Compound  Space group  Case  Method  Remark  Result  experiment
NbAgCs$_2$S$_4$  Fddd  -  r2SCAN meta-GGA  -  K$_0$ 16 GPa  -
CaZrO3  P4/mbm  -  mBJ  -  m$_e$* 0.66 m₀  -
hexagonal La$_2$O$_3$  P$\bar{3}$m1  Cl interstitial  r2SCAN, against HSE06's band edges  -  E$_C$ − E$_D$ 3.65 eV; acceptor ionisation energy (E$_A$ − E$_V$) 2.14 eV; depth of the defect's deepest level from the nearer band edge 2.14 eV  -
Fe$_3$O$_2$F$_4$  Pm  -  r2SCAN+U  -  energy above hull (E$_{hull}$) 40 meV atom⁻¹; ρ$_{calc}$ 4.46 g/cm³  -
Au$_2$SrP  I$\bar{4}$m2  -  r2SCAN meta-GGA  -  enthalpy of formation -0.75 eV atom⁻¹  -
Pd  Fm-3m  -  r2SCAN meta-GGA  -  average spin moment per Pd atom including induced moments 0.41 μB  -
kappa-Al$_2$O$_3$  -  Ga on the Al site, position 4a, x/a = 0.18, y/b = 0.35, z/c = 0.2  r2SCAN with HSE06 band edges  -  (2-/0) CTL above the VBM 6.56 eV; (2-/0) CTL below the CBM 0.44 eV  -
RuLaF$_6$  Fm$\bar{3}$m  -  r2SCAN meta-GGA  -  energy above hull (E$_{hull}$) 116 meV atom⁻¹; cohesive energy 5.00 eV atom⁻¹; ρ$_{calc}$ 3.65 g/cm³  -
CsAgCdSe2  I-4m2  -  r2SCAN meta-GGA  -  m$_e$* 0.20 m₀  -
beta-Si$_3$N$_4$  P6$_3$/m  -  HSE06 hybrid DFT  -  enthalpy of formation -1.19 eV atom⁻¹  formation enthalpy = -828 kJ/mol (powder, 298.15 K, fluorine combustion calorimetry)
Zn2SiO4-V  Imma  -  r2SCAN meta-GGA  -  modulus of elasticity in shear 75 GPa; elastic modulus (E) 198 GPa  -
CaN$_2$  I4/mmm  -  r2SCAN meta-GGA  -  ε″ (interband, 0.5 eV) 1.6; ε″ (interband, 0.75 eV) 8.8; ε″ (interband, 1 eV) 14; ε″ (interband, 1.25 eV) 19; ε″ (interband, 1.5 eV) 39; ε″ (interband, 2 eV) 9.3  -
CsBr$_2$F$_7$  P2$_1$/c  -  r2SCAN meta-GGA  -  cell volume per atom 18.8 A^3/atom  -
SrZr4(AsO4)6  R-3  Al on Zr's site, site 6c at 0 0 0.15  HSE06 hybrid DFT  further charges may be stable  (0/1+) CTL above the VBM 0.76 eV; (0/1+) CTL below the CBM 5.65 eV; (1-/0) CTL above the VBM 0.99 eV; (1-/0) CTL below the CBM 5.42 eV  -
Ba3GdRe2O9  P63/mmc  at 300 K  r2SCAN meta-GGA  -  a-axis phonon thermal conductivity κ$_{ph}$ 1.5 W/m-K; b-axis lattice thermal conductivity 1.5 W/m-K; LTC along the c-axis 1.5 W/m-K  -
RbTlSO4  Cmcm, #63  -  r2SCAN meta-GGA  -  energy above hull (E$_{hull}$) 30 meV atom⁻¹; cohesive energy 4.13 eV atom⁻¹; ρ$_{calc}$ 4.95 g/cm³; E$_{form}$ (SOC) -1.651 eV atom⁻¹  -